| Formula | Space group | Case | lab value | Method | Remark | Result |
|---|---|---|---|---|---|---|
| trigonal Al1 Cr7 Ta3 V1 | P3m1 | - | - | r²SCAN | - | bare plasma frequency ω_pl 3.12 eV; v_F,rms 2.73 ×10⁵ m/s; ρλ 15.2 ×10⁻¹⁶ Ω m²; minimum unscreened plasma frequency 2.99 eV; highest plasma frequency ω_p in any direction 3.38 eV; best-axis ρλ 11.5 ×10⁻¹⁶ Ω m² |
| monoclinic H6 Hf2 Sn1 Te3 | Cm | - | - | vdW-DF-C09 | - | cell volume per atom 14.7 Å^3/atom |
| γ′-trinickel aluminide | Pm-3m | +1% [001] uniaxial strain | unstrained Ni3Al (Pm-3m): density 7.5 g/cm³ | r²SCAN | - | D_calc 7.671 g/cm^3; average nearest-neighbor distance 2.484 angstrom; minimum first-shell distance around Ni 2.484 angstrom; longest Ni–neighbour distance in the first coordination sphere 2.501 angstrom; strain averaged over the two transverse directions -0.365 % |
| rhombohedral Gd1 Hf1 N2 | R-3m | - | - | r²SCAN | - | absolute local spin moment on Gd including SOC 6.88 Bohr magnetons |
| AuCu | P-6m2 | - | AuCu (P4/mmm): volume 14.39 Å³/atom (diffraction) | mBEEF | - | cell volume per atom 14.5 Å^3/atom |
| InAs | P42/mnm | - | InAs (F-43m): highest zone-centre phonon 216.3 cm⁻¹ (Raman line scan) | r²SCAN | without LO-TO splitting | top zone-centre optical mode 234 cm-1 |
| cubic hafnium(IV) nitride | I-43d | La_Hf, sublattice concentration 1/12 | - | SevenNet-0+D3(BJ) (machine-learned potential) | - | substitution energy E_sub 2.92 eV |
| Mg2Cu3Au4 | C2/m | - | - | r²SCAN | - | ε″ (interband, 0.5 eV) 74; ε″ (interband, 0.75 eV) 72; ε″ (interband, 1 eV) 41; ε″ (interband, 1.25 eV) 19; ε″ (interband, 1.5 eV) 10; ε″ (interband, 2 eV) 5.4 |
| orthorhombic Co5 Fe2 Si1 | Pbam | - | - | r²SCAN | - | second-order elastic constant C44 135 GPa; second-order elastic constant C55 97.0 GPa; second-order elastic constant C66 29.5 GPa |
| tetragonal Br5 Cl1 Rb2 Zr1 | I4mm | neutral Cl_Br (1-fold site), 36-atom simulation cell | - | r2SCAN+D3(BJ) | - | computed widest DOS gap near the Fermi level E_F 3.042 eV; computed energy gap between occupied and unoccupied states 3.042 eV |
| triclinic B2 Ba2 Fe2 Mg1 O18 P4 | P1 | - | - | r2SCAN+U | - | effective mass of electrons 16.00 m_e |
| monoclinic Au1 Mg2 Zn6 | C2/m | - | - | r²SCAN | - | wavelength at the reflectance minimum 520 nm; R at the reflectance dip 66 % |
| hexagonal In2 P2 Sr1 | P6_3/mmc | - | - | r2SCAN+rVV10 | - | average on-site force constant of Sr 80 N/m; average on-site force constant of In 115 N/m; average on-site force constant of P 128 N/m |
| orthorhombic Al4 Co1 La1 | Pmma | - | - | r2SCAN+SOC | The undoped crystal's own electrons and holes change the coefficient by 10 μV/K or more up to 10²⁰ per cm³ at 300 K, up to 10²¹ at 600 K and up to 10²¹ at 900 K, and the second set's often at heavier doping and lower temperature too. Those values, of which some even have their sign reversed, hang on the overlap, and on giving electrons and holes the same relaxation time. HSE06 gives these bands no gap | undoped electrical conductivity over relaxation time along the c axis at 300 K 74 ×10¹⁸ per Ω m s; undoped electrical conductivity over relaxation time along the c axis at 600 K 78 ×10¹⁸ per Ω m s; undoped electrical conductivity over relaxation time along the c axis at 900 K 83 ×10¹⁸ per Ω m s |
| olivine-type NaTmGeO4 | - | - | - | r²SCAN | - | Na phonon band center 207 cm-1; Tm phonon band center 139 cm-1; Ge phonon band center 301 cm-1; O phonon band center 450 cm-1 |
| AgZn2GaSe4 | I-42m | - | - | ensemble Monte Carlo (on r2SCAN's valleys corrected by HSE06) | - | electron velocity roll-off from the peak field E_p to 2E_p 35 %; electron peak velocity v_peak 1.84 10⁷ cm/s; electric field to reach 90% of the maximum electron drift velocity 18 kV/cm; MC-simulated electron mobility μ_n along the applied field 1100 cm2/V·s; threshold field E_th for peak electron velocity 23 kV/cm; mean electron energy ⟨E⟩ (F = 100 kV/cm) 1.122 eV |
| HfSn3SSe7 | P3m1 | +2.4% biaxial strain in the (0001) plane, other dimensions held | - | rVV10 | without LO-TO splitting | top zone-centre optical mode 270 cm-1 |
| trigonal La1 O6 Pd1 Sb1 | P312 | Zr_La | - | r2SCAN with HSE06 band edges | further charges may be stable | number of unpaired electrons (q = +1) 0.00; number of unpaired electrons (q = 0) 1 |
| orthorhombic potassium calcium iodide (KCaI3) | Cmcm | - | - | DSH | - | computed band gap 6.10 eV |
| orthorhombic C3H7MnNO6 | Pna2_1 | - | - | r2SCAN+U+rVV10 | - | effective mass of electrons 7.00 m_e |
| cubic Fe1 Zn7 | Fm-3m | - | - | MACE-MPA-0 (machine-learned potential) | - | Hill-averaged shear modulus G_H 33.35 GPa; Young's modulus (Voigt–Reuss–Hill average) 88.90 GPa; stiffness matrix element C11 119.0 GPa; stiffness matrix element C12 73.54 GPa; stiffness matrix element C44 43.13 GPa; isotropic Poisson ratio (VRH) 0.333 |
| cubic Cu7 Te1 | Fm-3m | - | - | r²SCAN | - | electron-phonon coupling parameter 0.488; electronic MFP λ_e (T = 300 K) 6.785 nm |
| rhombohedral Br6 Ce1 Cs1 In2 | R3 | - | - | HSE | - | magnitude of the largest Ce magnetic moment within atomic spheres 0.99 Bohr magnetons |
| BaAuPuTe3 | Cmcm | - | - | r2SCAN+rVV10 | - | N_v at 300 K 7.5e+18 cm^-3; separation of the two highest valence bands in the VBM spin channel 0.23 eV; energy offset to the valence-band maximum of the other spin channel 0.45 eV |
| Rb3PbNp3Se8 | R-3m | - | - | r2SCAN+rVV10 | - | cell volume per atom 33.1 Å^3/atom |
| triclinic B1 F6 In1 V1 | P1 | - | - | r2SCAN+U+rVV10 | - | m_e* at 10° from the (010) plane normal 0.65 m_e; effective mass of conduction electrons along a direction inclined 21° to the reciprocal lattice vector a* 1.1 m_e; electron effective mass at 16° from the c axis 1.9 m_e |
| YRh3 | P63/mmc | (0001) surface | - | r²SCAN | - | specific surface energy 1.97 J m⁻² |
| triclinic Cl5 P4 S4 Ta1 | P-1 | - | - | r2SCAN+rVV10 | - | computed band gap 1.88 eV |
| tetragonal Ge3 Nb5 | I4/mcm | temperature: 600 K | - | r²SCAN | - | median MFP of heat-carrying phonons 13 nm; median group velocity of heat-carrying phonons 2.9 km s⁻¹; median τ_ph (heat carriers) 5.0 ps |
| cubic Cl6 Rb2 Re1 | Fm-3m | - | - | HSE | not the ground state | formation energy -1.49 eV/atom |
| orthorhombic cesium hypophosphite (CsH2PO2) | Pnma | - | - | r²SCAN | - | rate of change of the band gap with pressure 112 meV/GPa; computed derivative of the band gap with respect to ln V -1.18 eV; computed logarithmic volume derivative of the minimum direct bandgap -1.45 eV; hydrostatic bulk modulus 10.6 GPa |
| TiNbMo2 | P4/mmm | Ag substituting for Mo, 1 in 16 | - | r2SCAN+rVV10 | doubtful | substitution energy E_sub 0.32 eV |